Compound, Symmetry, Case, observed, Theory, Result
Li2O, Fm-3m, -, volume 8.22 Å³/atom (diffraction), SCAN, average volume per atom 8 Å^3/atom
NpRu2Si2, I4/mmm, -, -, DFT (PBE), total magnetic moment per atom 0.7 μB/atom
cubic InN, -, -, InN (P63mc): volume 15.39 Å³/atom (diffraction), DFT (PBEsol), average volume per atom 16 Å^3/atom
UB8, R-3m, -, -, DFT (PBE), mass density 7.52 g/cm3; energy above the lowest-energy combination of other phases 282 meV/atom; cohesive energy (E_coh) 6.31 eV/atom; DOS(EF) 0.66 per eV per atom
Sb2SiO5, C2/c, -, -, hybrid DFT (HSE06), computed min. direct gap 4.59 eV
KVO2(OH)2, Fdd2, -, -, DD-r2SCANH, computed electronic band gap 7.8 eV
ZrIrP, Imm2, -, -, DFT (r2SCAN), average volume per atom 16 Å^3/atom
K3CrO4, C2, -, -, r2SCAN+U, max. atomic moment 0.77 μB; μ_0M_s 0.08 T; energy by which FM order is favored over the best competing order 0.0 meV per magnetic atom
VWN2, Imm2, -, -, PET-OMat-S (machine-learned potential), E_f -0.8 eV/atom
TiMo3C2N2, P-3m1, "S_C defect, 1 in 8", -, DFT (PBEsol), unit-cell parameter a 2.890 Å; unit cell dimension c 11.32 Å; mean distance between the dopant and its 6 nearest neighbours 2.284 Å; per-atom volume change ΔV/V0 2.222 %
rhombohedral Bi2Se3, -, -, -, r2SCAN+rVV10, lowest optical phonon frequency ω_opt(Γ) 40 1/cm; top of the phonon spectrum at Γ with the LO–TO correction applied 183 1/cm; average frequency of the IR-active modes 78 1/cm
vacancy-ordered double perovskite Cs2SnCl6, -, +0.5% biaxial strain in the (001) plane, -, DFT (r2SCAN), mass density 3.451 g/cm3; ⟨dNN⟩ 2.731 Å; minimum distance from Cs to its nearest neighbors 3.702 Å; longest center-to-vertex distance in the Cs coordination polyhedron 3.719 Å; ε⊥ (normal to the (001) plane) -0.463 %
As point defect in the Al2Ga34N36 host, -, -, -, VASP (HSE06 on PBE+U geometries), transition level referenced to the VBM 0.6353 eV; log10 hole capture coefficient -7.19 cm³/s; DLTS peak position 313 K; emission energy 2.46 eV
SrRe2P2, I4/mmm, -, -, DFT (PBE), total magnetic moment per atom 0.0 μB/atom
KTlO2, R-3m, -, -, PET-OMAD-S (machine-learned potential), isotropic shear modulus μ (Hill approximation) 33.29 GPa; E_VRH 87.40 GPa; elastic tensor component C11 135.4 GPa; elastic tensor component C12 74.06 GPa; elastic tensor component C13 42.21 GPa; elastic tensor component C33 120.1 GPa
ThRu2Si2, I4/mmm, -, -, DFT (r2SCAN), phonon-limited resistivity at room temperature along the most conductive direction (r2SCAN) 10.33 uOhm cm; resistivity ratio of the least conductive to the most conductive direction at the r2SCAN level 2.7; r2SCAN electron-phonon resistivity at 77 K in the Ziman approximation 2.80 uOhm cm; r2SCAN phonon-limited TCR at room temperature 0.373 % per K; Drude relaxation time at room temperature 13.6 fs; ħω_p (r²SCAN) 4.49 eV